DFT results

sinhalite (MgAlBO4) by the RPA on the volume (on r²SCAN's orbitals) -> volume in the random-phase approximation 8.68 Å³ per atom [expt.: volume = 8.66 Å³/atom (diffraction)]
Sc2GeTe4 in C2/m by the RPA on the volume (on r²SCAN's orbitals) -> volume in the random-phase approximation 29.40 Å³ per atom